Computed values

According to r2SCAN, Ta4Co2N in Fd-3m has an αV/3 at 100 K of 3.7 ppm/°C, an αV/3 at 200 K of 5.3 ppm/°C, an αV/3 at 300 K of 6.0 ppm/°C, an αV/3 at 400 K of 6.3 ppm/°C, an αV/3 at 500 K of 6.5 ppm/°C and an αV/3 at 700 K of 6.7 ppm/°C. According to r2SCAN, MgHf2O5 in Cmcm has an αV/3 at 100 K of 1.6 ppm/°C, an αV/3 at 200 K of 4.1 ppm/°C, an αV/3 at 300 K of 5.4 ppm/°C, an αV/3 at 400 K of 6.2 ppm/°C, an αV/3 at 500 K of 6.6 ppm/°C and an αV/3 at 700 K of 7.0 ppm/°C. At the r2SCAN level, scheelite HfGeO4 shows an αV/3 at 1000 K of 6.5 ppm/°C and an αV/3 at 1300 K of 6.6 ppm/°C. At the r2SCAN level, Ti5Ge3 in P63/mcm shows an αV/3 at 1000 K of 9.7 ppm/°C. At the r2SCAN+rVV10 level, 3R-MoSe2 shows an αV/3 at 100 K of 5.6 ppm/°C, an αV/3 at 200 K of 7.5 ppm/°C, an αV/3 at 300 K of 8.0 ppm/°C, an αV/3 at 400 K of 8.3 ppm/°C, an αV/3 at 500 K of 8.4 ppm/°C and an αV/3 at 700 K of 8.5 ppm/°C. Measurements on MoSe2 (P63/mmc) find a linear thermal expansion coefficient of 7.2 10⁻⁶/K (in the basal plane, 293 to 1073 K, X-ray diffraction). At the r2SCAN level, CaC2O2N2 in R3c shows an αV/3 at 100 K of 8.5 ppm/°C, an αV/3 at 200 K of 12.3 ppm/°C, an αV/3 at 300 K of 13.6 ppm/°C, an αV/3 at 400 K of 14.3 ppm/°C and an αV/3 at 500 K of 14.8 ppm/°C. At the r2SCAN+rVV10 level, Bi4In2S9 in P-3c1 shows an αV/3 at 100 K of 6.5 ppm/°C, an αV/3 at 200 K of 9.2 ppm/°C, an αV/3 at 300 K of 10.0 ppm/°C, an αV/3 at 400 K of 10.3 ppm/°C, an αV/3 at 500 K of 10.5 ppm/°C and an αV/3 at 700 K of 10.6 ppm/°C. At the r2SCAN level, wurtzite-stannite Cu2MgSiS4 shows an αV/3 at 200 K of 8.1 ppm/°C, an αV/3 at 300 K of 9.6 ppm/°C, an αV/3 at 400 K of 10.2 ppm/°C, an αV/3 at 500 K of 10.6 ppm/°C, an αV/3 at 700 K of 10.9 ppm/°C and an αV/3 at 1000 K of 11.0 ppm/°C. According to r2SCAN, alpha-CdP2 has an αV/3 at 1000 K of 7.8 ppm/°C and an αV/3 at 1300 K of 7.9 ppm/°C.